Q: What does HSE give for the InCuTe<sub>2</sub> (110) surface [I-42d] (8.7 Å thick film)?
A: The calculated electronic band gap is 1.55 eV.
In experiments on bulk InCuTe2 (I-42d), the band gap is 0.95 eV.

Q: What does HSE06@PBE give for ordered Ge<sub>0.5</sub>Si<sub>0.5</sub>O<sub>2</sub> [P2<sub>1</sub>]?
A: The calculated electronic band gap is 6.46 eV.

Q: What does r2SCAN+D3(BJ) give for In2TeSe [P-6m2] (+3% biaxial strain in the (0001) plane)?
A: The E(ε) − E(0) is 12.42 meV atom⁻¹ and the average of the two in-plane principal stresses (tension taken as positive) is 1.889 GPa.

Task: estimate the r²SCAN result for beta′-AuZn.
Answer: D(E) averaged from about 0.2 eV below to about 0.2 eV above E<sub>F</sub> 0.213 states/eV per atom, direction-averaged ω<sub>p</sub> 9.691 eV and (ρλ)_avg over directions 8.207 10⁻¹⁶ Ω m²